Compound  Space group  System  Method  Result  experiment
LiMgN  Pnma  -4.5% biaxial strain in the (100) plane, other dimensions held  DFT (PBEsol)  ε<sub>s</sub> 10.1  -
BiSb3Te6  Cm  sheet, 2 layers  DFT (LDA)  energy of cleavage 0.40 J/m2  -
trigonal CsRbCN<sub>2</sub>  #164  -  hybrid DFT (HSE06)  calculated smallest direct gap 3.47 eV  -
monoclinic Ba<sub>5</sub>MoSi<sub>2</sub>O<sub>12</sub>  #5  -  DFT (r2SCAN)  net magnetic moment μ 0.00 μB per atom  -
LiZnSi  P-6m2  -  r²SCAN+rVV10  formation energy with respect to competing phases 16 meV per atom; electronic DOS g(E<sub>F</sub>) 0.14 per eV per atom  -
hexagonal Ba<sub>4</sub>OCl<sub>6</sub>  #186  -  r²SCAN+rVV10  atomic volume 29.3 A^3/atom  volume 29.31 Å³/atom (diffraction)
delta′-Ti<sub>2</sub>N  -  -  DFT (r2SCAN)  smallest principal value of the phonon-limited resistivity tensor at 300 K 34.99 μΩ cm  -
trigonal AlB<sub>2</sub>N<sub>2</sub>P  #156  -  MACE-MPA-0 (machine-learned potential)  VRH shear modulus G 74.24 GPa; isotropic Young's modulus in the Voigt–Reuss–Hill (VRH) scheme 198.9 GPa; C<sub>11</sub> 275.4 GPa; C<sub>12</sub> 186.6 GPa; C<sub>13</sub> 124.5 GPa; C<sub>33</sub> 457.4 GPa  -
orthorhombic MnSnAs<sub>2</sub>  #33  -  DFT (PBEsol)  net magnetic moment μ 0.00 μB per atom  -
orthorhombic NaCuZrSe<sub>3</sub>  #63  -  a calculation of effective masses (r²SCAN on HSE06's structure, without spin-orbit coupling)  avg. m<sub>h</sub>* 0.48 mₑ; conduction-band density of states effective mass 1.45 mₑ; electron effective mass in the lightest direction 0.25 mₑ; maximum directional electron effective mass 5.23 mₑ; energy separation to the next conduction band at the CBM 0.14 eV; hole DOS mass 1.26 mₑ  -
orthorhombic GdBC  #65  -  DFT (r2SCAN)  ρ<sub>calc</sub> 5.25 g/cc; formation energy with respect to competing phases 474 meV per atom; energy of cohesion 6.00 eV atom⁻¹; electronic DOS g(E<sub>F</sub>) 0.32 per eV per atom  -
rhombohedral CaHgO<sub>2</sub>  #166  -  r²SCAN+rVV10  conduction-band density of states effective mass 0.92 mₑ; electron effective mass in the lightest direction 0.42 mₑ; maximum directional electron effective mass 0.90 mₑ; energy separation to the next conduction band at the CBM 3.85 eV; hole DOS mass 2.76 mₑ; hole effective mass in the lightest direction 0.91 mₑ  -
tetragonal HfMoTi<sub>2</sub>N<sub>4</sub>  #99  -  SevenNet-0 (machine-learned potential)  lowest zone-center optical phonon frequency (negative if imaginary) 48.93 cm⁻¹  -
orthorhombic Mn<sub>3</sub>Co<sub>5</sub>NiGe<sub>3</sub>  #44  -  DFT (r2SCAN)  largest atomic magnetic moment 3.34 Bohr magnetons; volume magnetization μ<sub>0M</sub> 1.33 T; unsigned degree of spin polarisation at E<sub>F</sub> 97 %; lowest energy among non-FM spin configurations, referenced to FM 105 meV per magnetic atom  -
cubic AuAl<sub>2</sub>  #225  cell parameters taken from AuIn<sub>2</sub>  DFT (PBEsol)  electronic density of states near the Fermi level (within about 0.2 eV) 0.379 states/eV per atom; average band velocity magnitude at E<sub>F</sub> 9.847 10⁵ m/s; intraband plasma frequency ω<sub>p</sub> (isotropic average) 6.753 eV; orientation-averaged ρλ product 11.89 10⁻¹⁶ Ω m²  -
Na3Sn  Pm-3m  -  DFT (r2SCAN)  atomic volume 28.7 A^3/atom  -
hcp Ti  -  P = 3 GPa  DFT (PBEsol)  ΔV/V<sub>0</sub> -2.378 %  -
trigonal AlBN<sub>2</sub>  #156  -  GW (G0W0@PBE)  calculated lowest direct band-gap energy E<sub>dir</sub> 6.628 eV  -
trigonal Na<sub>14</sub>Mn<sub>2</sub>O<sub>9</sub>  #147  -  DFT (r2SCAN)  net magnetic moment μ 0.40 μB per atom  -
Sr2PtH4  I4/mmm  -  DFT (r2SCAN)  net magnetic moment μ 0.00 μB per atom  -
ThRu2B2  Fddd  -  DFT (r2SCAN)  ρ<sub>calc</sub> 10.19 g/cc; formation energy with respect to competing phases -51 meV per atom; energy of cohesion 6.82 eV atom⁻¹; electronic DOS g(E<sub>F</sub>) 0.28 per eV per atom  -
tetragonal BeCu<sub>2</sub>S<sub>2</sub>  #139  -  DFT (r2SCAN)  atomic volume 14.5 A^3/atom  -
Rb2TiSe3  Cmcm  -  r²SCAN+rVV10  ρ<sub>calc</sub> 4.01 g/cc; energy of cohesion 3.91 eV atom⁻¹  -
InGeI3  Pnma  -  r²SCAN+rVV10  ρ<sub>calc</sub> 5.26 g/cc; formation energy with respect to competing phases 106 meV per atom; energy of cohesion 2.60 eV atom⁻¹  -